compound & symmetry & case & observed & functional & result \\
\hline
NiAsS & P213 & - & a = 5.693 Å (gersdorffite, 299 K, X-ray diffraction), density = 5.9 g/cm³ (gersdorffite, average for mineral) & PBEsol & unit-cell parameter a 5.611 Å; volumetric mass density 6.229 g cm⁻³; mean nearest-neighbour (NN) spacing 2.310 Å \\
AlN & - & +1.2% biaxial strain in the (0001) plane & unstrained AlN (2H, P63mc): a = 3.11, c = 4.98 Å; unstrained AlN (point group 6mm, P63mc): density = 3.26 g/cm³ & PBEsol & unit-cell parameter a 3.158 Å; length of lattice vector c 4.957 Å; volumetric mass density 3.179 g cm⁻³; mean nearest-neighbour (NN) spacing 1.910 Å; distance from aluminum to the closest atom in its first coordination shell 1.910 Å; longest Al–neighbour distance in the first coordination sphere 1.912 Å \\
Ta$_{2}$O$_{5}$ & Cmmm, No. 65 & Ti atom occupying a Ta lattice site, 1 in 8 & - & PBE & unit-cell parameter a 3.867 Å; length of lattice vector b 13.08 Å; length of lattice vector c 3.897 Å; average distance from the dopant site to its 6 nearest neighbors 2.004 Å; lattice volume change on a per-atom basis -0.462 % \\
wurtzite ZnS & P63mc & -3% uniaxial strain along [0001] & unstrained ZnS (wurtzite 2H, P63mc): density = 4.089 g/cm³ (X-ray density); unstrained ZnS (wurtzite, P63mc): a = 3.82, c = 6.238 Å & PBEsol & unit-cell parameter a 3.813 Å; length of lattice vector c 6.025 Å; volumetric mass density 4.265 g cm⁻³; mean nearest-neighbour (NN) spacing 2.300 Å; distance from sulfur to the closest atom in its first coordination shell 2.300 Å; longest S–neighbour distance in the first coordination sphere 2.314 Å \\
Si$_{4}$GeSn$_{3}$ & R3m, No. 160 & -1.6% biaxial strain in the (0001) plane & - & PBEsol & unit-cell parameter a 4.057 Å; length of lattice vector c 41.58 Å; volumetric mass density 4.549 g cm⁻³; mean nearest-neighbour (NN) spacing 2.475 Å; distance from silicon to the closest atom in its first coordination shell 2.352 Å; longest Si–neighbour distance in the first coordination sphere 2.585 Å \\
hexagonal WC & P-6m2 & +2.4% uniaxial strain along [0001] & unstrained WC (hP2, P-6m2): a = 2.91 Å; unstrained WC (hexagonal, P-6m2): density = 15.8 g/cm³ (X-ray density) & PBEsol & unit-cell parameter a 2.886 Å; length of lattice vector c 2.895 Å; volumetric mass density 15.57 g cm⁻³; mean nearest-neighbour (NN) spacing 2.207 Å; distance from carbon to the closest atom in its first coordination shell 2.207 Å; longest C–neighbour distance in the first coordination sphere 2.207 Å \\
In$_{4}$Se$_{2}$TeS & - & two-dimensional structure & - & PBE & unit-cell parameter a 4.099 Å; mean nearest-neighbour (NN) spacing 2.655 Å; thickness between the outermost atoms 5.612 Å; S–neighbour distance averaged over the 3 closest atoms 2.569 Å; Te–neighbour distance averaged over the 3 closest atoms 2.842 Å \\
Cd$_{2}$HgSeTe$_{2}$ & I$\bar{4}$m2, No. 119 & - & - & PBEsol & unit-cell parameter a 4.520 Å; length of lattice vector c 19.01 Å; volumetric mass density 6.495 g cm⁻³; mean nearest-neighbour (NN) spacing 2.738 Å \\
HfTiGe$_{2}$Si$_{2}$ & F222, No. 22 & Sc atom occupying a Ti lattice site, 16.7% Sc & - & PBEsol & unit-cell parameter a 5.002 Å; length of lattice vector b 8.560 Å; length of lattice vector c 8.882 Å; average distance from the dopant site to its 10 nearest neighbors 2.823 Å; lattice volume change on a per-atom basis 1.027 % \\
CoSbS & P213 & P substituting for S, 1 in 16 & - & PBEsol & unit-cell parameter a 5.755 Å; average distance from the dopant site to its 4 nearest neighbors 2.341 Å; lattice volume change on a per-atom basis -0.083 % \\
B2 CoAl & - & at 10 GPa & CoAl (Pm-3m) at ambient pressure: a = 2.86 Å; CoAl (Pm-3m) at ambient pressure: density = 6.04 g/cm³ & PBEsol & unit-cell parameter a 2.779 Å; volumetric mass density 6.647 g cm⁻³; mean nearest-neighbour (NN) spacing 2.407 Å; distance from aluminum to the closest atom in its first coordination shell 2.407 Å; longest Al–neighbour distance in the first coordination sphere 2.407 Å; relative change in volume ΔV/V$_{0}$ -4.568 % \\
CrB-type NbB & - & -1% uniaxial strain along [010] & NbB (Cmcm): a = 3.298, b = 8.724, c = 3.166 Å (diffraction, on the paper's own axes); unstrained NbB (Cmcm): density = 7.5 g/cm³ & PBEsol & unit-cell parameter a 3.285 Å; length of lattice vector b 8.603 Å; length of lattice vector c 3.157 Å; volumetric mass density 7.722 g cm⁻³; mean nearest-neighbour (NN) spacing 2.138 Å; distance from boron to the closest atom in its first coordination shell 1.879 Å \\